DFT results

crystal & space group & system & measured & theory & remark & result \\
\hline
O$_{5}$RuW & Amm2 & +1.5% (100) biaxial strain & - & r2SCAN & - & lattice parameter a 3.730 Å; length of lattice vector b 3.978 Å; c-axis length 12.54 Å; density 6.512 g cm⁻³; mean nearest-neighbour (NN) spacing 1.893 Å; shortest Ru–X distance (X in the first shell) 1.865 Å \\
Bi$_{2}$CaLi$_{2}$Na$_{2}$ & R$\bar{3}$m & substitutional phosphorus on the bismuth site, sublattice concentration 1/8 & - & r2SCAN & - & lattice parameter a 4.876 Å; c-axis length 26.15 Å; average distance from the dopant site to its 3 nearest neighbors 2.659 Å; relative variation of the volume per atom -3.422 % \\
Sr2HgAsSb & Cmc21 & ε_biax = +1% in the (001) plane & - & HSE06 & - & lattice parameter a 4.654 Å; length of lattice vector b 17.16 Å; c-axis length 7.932 Å; density 6.002 g cm⁻³; mean nearest-neighbour (NN) spacing 2.946 Å; shortest Hg–X distance (X in the first shell) 2.777 Å \\
Sb$_{2}$SnTe$_{4}$ & R$\bar{3}$m & substitutional niobium on the tin site, sublattice concentration 1/4 & - & r2SCAN+rVV10 & - & lattice parameter a 4.326 Å; c-axis length 41.72 Å; average distance from the dopant site to its 6 nearest neighbors 2.927 Å; relative variation of the volume per atom -1.169 % \\
C$_{3}$Nb$_{4}$Ta$_{2}$ & Cm & substitutional tungsten on the niobium site (site 4 of 4), sublattice concentration 1/12 & - & r2SCAN & - & lattice parameter a 11.28 Å; length of lattice vector b 3.118 Å; c-axis length 7.326 Å; average distance from the dopant site to its 3 nearest neighbors 2.154 Å; relative variation of the volume per atom -0.785 % \\
Rh$_{2}$Ti$_{2}$Y & I4/mmm & - & - & r2SCAN & - & lattice parameter a 4.231 Å; c-axis length 10.61 Å \\
Au8In & I4/mmm & - & - & r2SCAN & - & lattice parameter a 8.769 Å; c-axis length 4.198 Å; density 17.39 g cm⁻³; mean nearest-neighbour (NN) spacing 2.922 Å; shortest In–X distance (X in the first shell) 2.924 Å; longest center-to-vertex distance in the In coordination polyhedron 2.946 Å \\
Mg$_{2}$SSe$_{4}$TeZn$_{4}$ & Cm & - & - & PBEsol & - & lattice parameter a 7.064 Å; length of lattice vector b 12.25 Å; c-axis length 7.061 Å; density 4.534 g cm⁻³; mean nearest-neighbour (NN) spacing 2.433 Å; conventional-cell β 109.6 degrees \\
CoIrLa$_{6}$ & R$\bar{3}$ & substitutional palladium on the cobalt site, sublattice concentration 1/4 & - & r2SCAN & - & lattice parameter a 6.893 Å; c-axis length 20.10 Å; average distance from the dopant site to its 6 nearest neighbors 2.961 Å; relative variation of the volume per atom 0.717 % \\
AlRe$_{2}$ & I4/mmm & - & a = 2.98, c = 9.58 Å (powder) & rVV10 & - & lattice parameter a 3.022 Å; c-axis length 9.689 Å \\
AgMo$_{3}$ & Immm & - & - & r2SCAN & - & lattice parameter a 3.316 Å; length of lattice vector b 4.430 Å; c-axis length 8.715 Å; density 10.27 g cm⁻³; mean nearest-neighbour (NN) spacing 2.656 Å \\
teepleite (BClH$_{4}$Na$_{2}$O$_{4}$) & - & substitutional tellurium on the chlorine site, sublattice concentration 1/4 & - & r2SCAN & - & lattice parameter a 7.359 Å; c-axis length 4.830 Å; average distance from the dopant site to its 4 nearest neighbors 2.420 Å; relative variation of the volume per atom 4.513 % \\
Gd2O2Te & I4/mmm & - & a = 3.962, c = 12.532 Å (diffraction) & PBEsol & - & lattice parameter a 3.925 Å; c-axis length 12.44 Å; density 8.214 g cm⁻³; mean nearest-neighbour (NN) spacing 2.491 Å; minimum nearest-neighbour distance 2.259 Å \\
CGe$_{2}$Si$_{3}$ & I$\bar{4}$m2 & uniaxial strain ε = -2.4% along [110] & - & r2SCAN & - & lattice parameter a 3.592 Å; c-axis length 15.71 Å; density 3.958 g cm⁻³; mean nearest-neighbour (NN) spacing 2.183 Å; shortest C–X distance (X in the first shell) 2.053 Å; longest center-to-vertex distance in the C coordination polyhedron 2.053 Å \\
AgGaSc & P$\bar{6}$m2 & uniaxial strain ε = +0.75% along [1$\bar{1}$00] & - & r2SCAN & - & lattice parameter a 4.488 Å; c-axis length 3.188 Å; density 6.679 g cm⁻³; mean nearest-neighbour (NN) spacing 2.731 Å; shortest Ga–X distance (X in the first shell) 2.581 Å; longest center-to-vertex distance in the Ga coordination polyhedron 2.591 Å \\
thortveitite-type cobalt(II) pyrophosphate & - & parallel magnetic moments & - & PBEsol & - & lattice parameter a 6.448 Å; length of lattice vector b 8.118 Å; c-axis length 4.556 Å; density 4.163 g cm⁻³; mean nearest-neighbour (NN) spacing 1.622 Å \\
ordered GeS$_{0.5}$Se$_{1.5}$ & Cm & - & - & r2SCAN+D3(BJ) & - & lattice parameter a 11.03 Å; length of lattice vector b 6.060 Å; c-axis length 6.150 Å \\
lacunar spinel GaMo$_{4}$S$_{8}$ & F$\bar{4}$3m & - & a = 9.73 Å (single crystal, X-ray diffraction) & PBE0 & - & lattice parameter a 9.739 Å \\
α-trizinc divanadate & - & substitutional carbon on the zinc site (site 2 of 2), sublattice concentration 1/6 & - & PBEsol & - & lattice parameter a 5.936 Å; length of lattice vector b 11.79 Å; c-axis length 8.310 Å; average distance from the dopant site to its 6 nearest neighbors 2.193 Å; relative variation of the volume per atom 1.305 % \\
C$_{20}$H$_{14}$MnO$_{10}$ & P$\bar{1}$ & - & a = 6.704, b = 6.98, c = 10.424 Å (single crystal, 293 K, single-crystal X-ray diffraction, on the paper's own axes) & r2SCAN+rVV10 & - & lattice parameter a 6.566 Å; length of lattice vector b 6.720 Å; c-axis length 10.33 Å; density 1.856 g cm⁻³; mean nearest-neighbour (NN) spacing 1.181 Å \\
As$_{4}$GaIn$_{4}$N & I$\bar{4}$ & - & - & r2SCAN & - & lattice parameter a 9.126 Å; c-axis length 5.810 Å \\
ordered BeS$_{0.5}$Se$_{0.5}$ & I$\bar{4}$2d & at 10 GPa & - & r2SCAN & - & lattice parameter a 4.863 Å; c-axis length 9.721 Å; density 3.729 g cm⁻³; mean nearest-neighbour (NN) spacing 2.080 Å; shortest Se–X distance (X in the first shell) 2.159 Å; longest center-to-vertex distance in the Se coordination polyhedron 2.159 Å \\
L12 CrPt$_{3}$ & - & substitutional niobium on the platinum site, sublattice concentration 1/24 & - & PBEsol & - & lattice parameter a 3.868 Å; average distance from the dopant site to its 12 nearest neighbors 2.725 Å; relative variation of the volume per atom 0.491 % \\
Cr$_{2}$GaO$_{6}$V & R3 & - & - & r2SCAN & not the ground state & lattice parameter a 5.021 Å; c-axis length 13.57 Å; density 5.393 g cm⁻³; mean nearest-neighbour (NN) spacing 1.955 Å \\